Computed values

crystal & symmetry & theory & remark & result & experimental value \\
\hline
B2 HfRu & Pm$\bar{3}$m, cubic & r2SCAN & - & E$_{hull}$ 0.0 meV atom⁻¹; cohesion energy 7.19 eV atom⁻¹; DOS at the Fermi level 0.17 per eV per atom; unenhanced Sommerfeld coefficient γ 0.78 mJ/(mol K²); crystal density 13.77 g/cc; SOC-corrected formation energy -0.874 eV atom⁻¹ & formation enthalpy -183.6 kJ/mol (calorimetry) \\
tetragonal NdPdSb$_{2}$ & P4/nmm, tetragonal & r2SCAN & 4f levels left out & E$_{hull}$ 18 meV atom⁻¹; DOS at the Fermi level 0.61 per eV per atom; unenhanced Sommerfeld coefficient γ 5.72 mJ/(mol K²); crystal density 8.24 g/cc; SOC-corrected formation energy -0.930 eV atom⁻¹ & - \\
rhombohedral Cr$_{4}$SnSe$_{8}$ & R$\bar{3}$m, rhombohedral & r2SCAN & - & E$_{hull}$ 63 meV atom⁻¹; cohesion energy 3.56 eV atom⁻¹; DOS at the Fermi level 0.37 per eV per atom; unenhanced Sommerfeld coefficient γ 11.3 mJ/(mol K²); crystal density 5.29 g/cc; SOC-corrected formation energy -0.677 eV atom⁻¹ & - \\
hexagonal Ba$_{2}$Au$_{7}$Zn$_{12}$ & P$\bar{6}$, hexagonal & r2SCAN & - & E$_{hull}$ 44 meV atom⁻¹; cohesion energy 2.54 eV atom⁻¹; DOS at the Fermi level 0.27 per eV per atom; unenhanced Sommerfeld coefficient γ 13.2 mJ/(mol K²); crystal density 10.37 g/cc; SOC-corrected formation energy -0.377 eV atom⁻¹ & - \\
orthorhombic MgCu$_{2}$Au & Pmmn, orthorhombic & r2SCAN & - & E$_{hull}$ 92 meV atom⁻¹; cohesion energy 3.44 eV atom⁻¹; DOS at the Fermi level 0.28 per eV per atom; unenhanced Sommerfeld coefficient γ 2.60 mJ/(mol K²); crystal density 10.05 g/cc; SOC-corrected formation energy -0.226 eV atom⁻¹ & - \\
PtAsS & P213 & r2SCAN & - & E$_{hull}$ 72 meV atom⁻¹; cohesion energy 4.28 eV atom⁻¹; DOS at the Fermi level 0.54 per eV per atom; unenhanced Sommerfeld coefficient γ 3.78 mJ/(mol K²); crystal density 9.35 g/cc; SOC-corrected formation energy -0.432 eV atom⁻¹ & - \\
orthorhombic KV$_{3}$F$_{9}$ & Amm2, orthorhombic & r2SCAN+U & - & E$_{hull}$ 3 meV atom⁻¹; DOS at the Fermi level 0.25 per eV per atom; unenhanced Sommerfeld coefficient γ 7.7 mJ/(mol K²); crystal density 3.15 g/cc & - \\
monoclinic Hg$_{3}$GaBr & C2, monoclinic & r2SCAN+rVV10 & - & E$_{hull}$ 69 meV atom⁻¹; cohesion energy 1.53 eV atom⁻¹; DOS at the Fermi level 0.21 per eV per atom; unenhanced Sommerfeld coefficient γ 2.45 mJ/(mol K²); crystal density 9.38 g/cc; SOC-corrected formation energy -0.177 eV atom⁻¹ & - \\